Calculated properties

Task: estimate the r2SCAN result for La2MgAu4Sn (P-3m1).
Answer: number of electrons in occupied 5d states per La atom 2.3, occupied La 5d band center relative to the Fermi level -2.63 eV, number of electrons in occupied 4f states per La atom 0.2, occupied La 4f band center relative to the Fermi level -2.38 eV, number of electrons in occupied 5d states per Au atom 9.6 and occupied Au 5d band center relative to the Fermi level -4.74 eV

Task: estimate the HSE06 result for HgIn2Se4 (I-4).
Answer: E_f -0.58 eV atom⁻¹

Task: estimate the SevenNet-l3i5 (machine-learned potential) result for the (11-20) CaScBi2 surface (R-3m) (12.7 Å thick).
Answer: surface energy per unit area 0.64 J/m²

Task: estimate the r²SCAN+D3(BJ) result for zinc(II) selenide (P6222).
Answer: cell volume per atom 20.2 Å³/atom
Experiment gives ZnSe (F-43m) a volume of 22.76 Å³/atom (diffraction).

Q: What does r2SCAN give for the (10-10) Ba3CrN3 surface (P63/m) (outermost layer Ba, subsurface N)?
A: The E_vac − EF is 2.32 eV.

Q: What does r2SCAN give for the Mössbauer signal from 119Sn nuclei in Pd7SnGe2 (I4/mmm)?
A: The isomer shift (IS) at the Sn site relative to CaSnO3 or SnO2 is 1.55 mm/s, the tin quadrupole splitting Δ is 0.21 mm/s, the Vzz at the Sn nucleus is -2.55 ×10²¹ V/m² and the quadrupole asymmetry parameter for tin is 0.00.

Q: What does r2SCAN give for Sc2HfPd3 (Cmmm)?
A: The cell volume per atom is 18.1 Å³/atom.

Q: What does PBEsol + SOC give for tantalum diboride (I41/amd)?
A: The Drude plasma energy is 8.6 eV, the Fermi velocity vF (rms) is 0.92 ×10⁶ m/s, the N_↑(EF) + N_↓(EF) is 0.30 per eV per atom, the EPC constant λ is 0.69, the transport electron-phonon coupling constant is 0.68 and the λtr-weighted median phonon energy is 19 meV.

Q: What does PBEsol give for Nb2Re2STe7 (P3m1) (remark: doubtful: it includes the strain energy of another functional's geometry)?
A: The E_f is -0.13 eV atom⁻¹.

Task: estimate the r2SCAN result for Zr4SeS3 (I4mm).
Answer: D_calc 5.980 g/cc, avg. NN distance rNN 2.646 Å, unit cell dimension a 5.097 Å, length of lattice vector c 11.55 Å, mean S–neighbor distance (6 nearest neighbors) 2.718 Å and mean Se–neighbor distance (6 nearest neighbors) 2.765 Å

Task: estimate the r2SCAN result for Y5Cu2Au3Al15 (I4mm).
Answer: Cu–Al nearest-neighbor distance 2.33 Å, Au–Al nearest-neighbor distance 2.45 Å and Y–Al nearest-neighbor distance 3.09 Å

Q: What does PET-OMat-S (machine-learned potential) give for Mn2Co5Pt (P4mm) (remark: without LO-TO splitting)?
A: The highest optical phonon frequency at Γ is 269 1/cm.

Q: What does r2SCAN give for Y2Rh2Ge (C2/c)?
A: The ρλ along the worst axis is 32.4 ×10⁻¹⁶ Ω m².

Q: What does r2SCAN give for Sc4Ni2PtZn (R-3m)?
A: The C11 is 177 GPa, the C12 is 85.0 GPa, the C13 is 76.4 GPa, the C33 is 182 GPa, the C44 is 40.0 GPa and the C14 is -10.3 GPa.

Q: What does PBEsol give for CoNi3Mn4 (Im-3m) (remark: doubtful)?
A: The energy relative to the composition-weighted average of NiMn and CoMn in their Pm-3m forms is 3.122 meV/atom.

Task: estimate the N12-SX result for PbCdSSe (C2/m).
Answer: theoretical smallest direct gap 1.667 eV